Simulation summary

Calculations on LiH [#160] (-4.5% biaxial strain parallel to (0001)) with PBEsol yield a volume of 7.3 Å³/atom. In the lab, unstrained LiH (Fm-3m) shows a volume of 8.16 Å³/atom (diffraction).

Calculations on ScMg5Cu6 [Cmmm] with r2SCAN yield a volume of 15.6 Å³/atom.

With r2SCAN+rVV10, we obtain for PaIBr3 [#12] a volume of 38.3 Å³/atom.

Calculations on Mg2Sn2Bi [P21/m] with r2SCAN+rVV10 yield a volume of 26.2 Å³/atom.

Calculations on SrBaO4 [#12] (pressurized to 8 GPa) with PBEsol+D3(BJ) yield a volume of 13.6 Å³/atom.

Calculations on TaZnRhAl [F-43m] with PBEsol yield a volume of 14.8 Å³/atom.

With LDA, we obtain for GaAlCdSe3Te [#1] a volume of 26.2 Å³/atom.

Calculations on NaCl-type InTe (uniaxial strain ∥ [110]: +2%) with r2SCAN yield a volume of 30.4 Å³/atom. Experimentally, unstrained InTe (Fm-3m) has a volume of 29.22 Å³/atom (diffraction).

Calculations on HfPdGa [P-62m] with r2SCAN+SOC yield a volume of 17.0 Å³/atom. When HfPdGa (P-62c) is measured, the volume is 16.99 Å³/atom (293 K, diffraction).

With TM, we obtain for NiCaSi2 [#166] a volume of 17.0 Å³/atom.

With HSE06, we obtain for Sc2CoGa [P4/mmm] (remark: doubtful) a volume of 17.8 Å³/atom.

Calculations on Mo2NbS3Se3 [#156] with r2SCAN+D3(BJ) yield a volume of 19.5 Å³/atom.

With r2SCAN+rVV10, we obtain for PrK2SbS4 [#5] a volume of 27.2 Å³/atom.

Calculations on Rb4Ca3Cl10 [I4/mmm] with r2SCAN+rVV10 yield a volume of 31.1 Å³/atom.

With r2SCAN+D3(BJ), we obtain for SnZrHf2S8 [#1] (pressurized to 1.5 GPa) a volume of 21.7 Å³/atom.

With rev-vdW-DF2, we obtain for TiNb2WO10 [P21/m] a volume of 13.7 Å³/atom.